Computed values

compound  space group  system  measured  functional  V/N [Å3/atom]
CoFe2Pd  #139  -  -  vdW-DF2  13.6
MgPt2Zr2  #127  -  -  r²SCAN  19.4
MgPt3  #69  -  MgPt3 (P4/mmm): volume = 14.00 Å³/atom (diffraction)  vdW-DF2  17.2
AlNO8Sc4Si  #14  -  -  r²SCAN  11.5
Sr2AsBr  R-3m  +1.2% biaxial strain in the (0001) plane  -  PET-OMAD-S (machine-learned potential)  32.4
BaO5Sm2Zn  #62  -  volume = 14.64 Å³/atom (diffraction)  HSEsol  14.2
Be2CdSe4Zn  #82  -  -  r²SCAN  21.0
Cr2V3W3  #71  -  -  r²SCAN  13.8
Ta2V3W6  #12  -  -  r²SCAN  15.6
GeSi3  P2/m  -  -  GGA-PBEsol  20.6
La2O4Sr  #227  -  -  r²SCAN  19.6
K3PaS6U2  #12  -  -  r²SCAN+rVV10  26.1
Ta6Mo2FeBe3  P-3m1  -  -  r²SCAN  15.1
Ga2S5Sb2Se  #5  -  -  vdW-DF-cx  24.9
Al2Cu4MgMn  #123  -  -  r²SCAN  13.4
ZnMoO4  P21/c  -  ZnMoO4 (P-1): volume = 14.27 Å³/atom (diffraction)  r²SCAN  26.1